Mg2CdAs2 (space group Cm) by r²SCAN+rVV10 => volume per atom 21.7 Å^3/atom
PtInSi (space group R-3m) by r2SCAN => volume per atom 18.8 Å^3/atom
CuFeSiO4 (space group I-4) by r²SCAN+rVV10 => volume per atom 12.0 Å^3/atom
TiW2 (space group I4/mmm) by PBEsol => volume per atom 15.6 Å^3/atom
Cs2SrPt2 (space group Ibam) by PBE => volume per atom 42.6 Å^3/atom
La3Ir2HgC2 (space group Pmmm) by r²SCAN+rVV10 => volume per atom 21.4 Å^3/atom
Cu2CdSnTe4 (space group I-4) by r²SCAN+rVV10 => volume per atom 29.7 Å^3/atom
copper scandium oxide (CuScO2) (space group R-3m) by PBEsol => volume per atom 10.5 Å^3/atom; vs lab value: CuScO2 (P63/mmc): volume 12.77 Å³/atom (100 K, diffraction)
CsCe3Br10 (space group Fm-3m) by r²SCAN+U => volume per atom 32.9 Å^3/atom
Ba2PbWO6 (space group C2/m) by HSE06 => volume per atom 16.1 Å^3/atom
elemental iron (Fe) (space group Fm-3m) by PBEsol (remark: doubtful) => volume per atom 9.9 Å^3/atom; vs lab value: volume 11.58 Å³/atom (diffraction)
hexagonal niobium diboride by r2SCAN => volume per atom 9.3 Å^3/atom
ScAlN2 (space group P4/mmm) by LDA => volume per atom 9.7 Å^3/atom
Hg3In2Se6 (space group R3) by r²SCAN+rVV10 => volume per atom 28.8 Å^3/atom
Heusler ZrNi2In (space group Fm-3m) by PBEsol => volume per atom 15.1 Å^3/atom
Gd5H7S4 (space group R3m) by PBE => volume per atom 14.3 Å^3/atom
niobium monophosphide (NbP) (space group P-6m2) by LDA => volume per atom 15.3 Å^3/atom
6H-carborundum (space group P6_3mc), starting from the P63mc structure by GFN1-xTB (tight binding) => volume per atom 11.3 Å^3/atom; vs lab value: volume 10.36 Å³/atom (6-layer polytype, diffraction)
VMn4Fe3Al3 (space group Cmcm) by r2SCAN => volume per atom 12.7 Å^3/atom
tripotassium phosphide (K3P) (space group Fm-3m) by r2SCAN => volume per atom 30.8 Å^3/atom
CaMn2O4 (space group Ama2) by r²SCAN+U+rVV10 => volume per atom 10.7 Å^3/atom; vs lab value: CaMn2O4 (Pbcm): volume 10.82 Å³/atom (20 K, diffraction)
Tl2CuIn3Se6 (space group R3m) by r2SCAN => volume per atom 25.6 Å^3/atom
CsCu4Sb2 (space group Cmmm) by r²SCAN+rVV10 => volume per atom 23.1 Å^3/atom
TlYS2 (space group P6_3/mmc) by r²SCAN+rVV10 => volume per atom 25.7 Å^3/atom